bismuth telluride (Bi2Te3) [R3m, No. 160] by r²SCAN+D3(BJ) → softest optical mode frequency at q = 0 (negative if unstable) 33.32 cm⁻¹, average lattice thermal conductivity at 300 K 1.664 W/m-K, κ_lat ⊥ c at 300 K 2.175 W/m-K, c-axis κ_lat at 300 K 0.642 W/m-K, isotopically pure lattice thermal conductivity κ_pure at 300 K, averaged over x, y and z 1.670 W/m-K [observed: Bi2Te3 (R-3m): thermal conductivity = 1.6 W/(m K), thermal conductivity = 1.37 W/(m K) (in the basal plane, 300 K, less the electrons' part, electronic and bipolar parts taken off compiled measurements), thermal conductivity = 1.01 W/(m K) (single crystal, along c, lattice part)]
PbCu2TeO6 [P1, No. 1] by HSE06 → magnitude of the largest Cu magnetic moment within atomic spheres 0.74 Bohr magnetons